Hf<sub>2</sub>Ni<sub>2</sub>Sn intermetallic [P4/mbm] | r²SCAN | density 11.82 g/cm³ | energy above competing phases 42 meV/atom | cohesive energy 5.63 eV/atom | states at Fermi level 0.37 per eV per atom
cadmium vanadium fluoride (CdVF<sub>4</sub>) [I4<sub>1</sub>md], start: HSE06 | G0W0 from HSE06 | band gap by G0W0 from HSE06 3.43 eV | least direct gap within one spin by G0W0 from HSE06 3.43 eV | splitting of the conduction edge between the spins by G0W0 from HSE06 0.13 eV | splitting of the valence edge between the spins by G0W0 from HSE06 5.31 eV
PbCl<sub>2</sub>·2H<sub>2</sub>O [Cm] | r²SCAN | theoretical band gap 4.13 eV
Pb<sub>3</sub>(CN<sub>2</sub>)S<sub>2</sub> [Cmc2<sub>1</sub>] | HSE | theoretical band gap 2.15 eV
Sr<sub>3</sub>Ga<sub>3</sub>SiGe<sub>2</sub>H<sub>3</sub> [R3] | r²SCAN (remark: doubtful: it includes the strain energy of another functional's geometry) | energy of mixing from SrGaGeH and SrGaSiH in the P3m1 structure -0.082 meV/atom
Co<sub>2</sub>MnIn intermetallic [Fm-3m] | r²SCAN | theoretical band gap 0.00 eV
thallium vanadium chloride (TlVCl<sub>3</sub>) [P6<sub>3</sub>/mmc] | r2SCANh | largest atomic moment 2.42 μB | magnetisation 0.00 T | lead of parallel spins over the best other order -131 meV per magnetic atom
sodium titanium tungsten oxide (Na<sub>2</sub>TiWO<sub>6</sub>) [P-1] | HSE06, of the electrons alone, at long wavelengths | birefringence 0.350 | refractive index 1.881
SnHgNa2Te4 [I-42m, #121] | HSE06 with spin-orbit coupling | band gap by HSE06 with spin-orbit coupling 0.57 eV | inversion energy by HSE06 (negative if inverted) 0.86 eV | topological band gap by HSE06 0.00 eV
Al<sub>2</sub>La intermetallic [Fd-3m], lattice parameters set to Mg<sub>2</sub>La values | optB88-vdW | theoretical band gap 0.00 eV
magnesium vanadium oxide (Mg<sub>3</sub>V<sub>5</sub>O<sub>8</sub>) [C222] | r2SCAN+U | density 4.81 g/cm³
IrSi<sub>3</sub>P<sub>3</sub> [Cm] | GGA-PBE | formation energy -0.48 eV/atom
zirconium tantalum carbide (ZrTaC<sub>2</sub>) [R-3m] | r²SCAN | density 10.26 g/cm³ | energy above competing phases -18 meV/atom | cohesive energy 8.09 eV/atom | states at Fermi level 0.27 per eV per atom
W2MoSi6 [C222] | HSE | theoretical band gap 0.37 eV
Ga2PSb [R-3m] | r²SCAN | theoretical band gap 0.00 eV
L12 LuAl<sub>3</sub> [Pm-3m] | PET-OMAD-S (machine-learned potential) | longitudinal speed of sound in a polycrystal 4.831 km/s | transverse speed of sound in a polycrystal 3.042 km/s | elastic Debye temperature 380.8 K
cadmium palladium fluoride (CdPdF<sub>6</sub>) [R-3] | GGA-PBEsol | shear modulus (Hill average) 16.50 GPa | Young's modulus (Hill average) 41.66 GPa | elastic constant C11 44.59 GPa | elastic constant C12 9.61 GPa | elastic constant C13 28.04 GPa
AlB2-type MgB2 [P6/mmm], -1.5% uniaxial strain along [11-20] | r²SCAN | phonon-limited resistivity at 300 K 6.3 μΩ cm; vs experiment: unstrained MgB2 (P6/mmm): resistivity 9.6 μΩ cm (polycrystal, 300 K)
BiMgO(BO<sub>3</sub>) [Pnma] | r2SCAN+rVV10 | density 5.99 g/cm³ | energy above competing phases 81 meV/atom | cohesive energy 5.41 eV/atom
potassium thorium chloride (K<sub>2</sub>ThCl<sub>6</sub>) [I4/mmm] | r²SCAN | net magnetic moment 0.00 μB/atom
hafnium nickel germanide (HfNiGe) [F-43m] | PET-OMAD-S (machine-learned potential) (remark: without LO-TO splitting) | highest zone-center phonon frequency 239 cm-1
calcium nickel boride (CaNi<sub>4</sub>B) [P6/mmm] | GGA-PBE | bulk modulus 136 GPa
cadmium manganese oxide (CdMnO<sub>2</sub>) [I-42d], double counting: following, kelvin: 600 | PBEsol+DMFT at 600 K, paramagnetic | paramagnet's gap by DMFT 1.1 eV | paramagnet's largest lasting local moment along one axis by DMFT 4.8 μB | largest instantaneous local moment along one axis by DMFT 4.83 μB
barium vanadium oxide (Ba<sub>2</sub>VO<sub>4</sub>) [I4/mmm], u: 7.0, double counting: following, kelvin: 600 | PBEsol+DMFT at 600 K with U = 7 eV, paramagnetic | paramagnet's gap by DMFT 0.4 eV | paramagnet's largest lasting local moment along one axis by DMFT 1.0 μB | largest instantaneous local moment along one axis by DMFT 1.55 μB